We ran PET-OMAD-S (machine-learned potential) on perovskite KMgF3 in Pm-3m and found that its mean linear expansion coefficient α at room temperature is 18.66 10⁻⁶/K, its average Grüneisen parameter at room temperature is 1.432, its isobaric heat capacity at room temperature is 110.80 J/(mol K) and its entropy S at T = 298.15 K is 125.35 J/(mol K). As measured, it has a Grüneisen parameter of 1.6.

When LiI in Fm-3m is calculated with DFT-PBEsol, the mean linear expansion coefficient α at room temperature is 45.83 10⁻⁶/K, the average Grüneisen parameter at room temperature is 2.025, the isobaric heat capacity at room temperature is 51.80 J/(mol K) and the entropy S at T = 298.15 K is 82.98 J/(mol K). Experiment gives it a linear thermal expansion coefficient of 59.3 10⁻⁶/K (298 K), a Grüneisen parameter of 2.22 (298.15 K, thermodynamic), a heat capacity of 51 J/(mol K) (298 K) and a standard entropy of 85.7 J/(mol K) (298 K).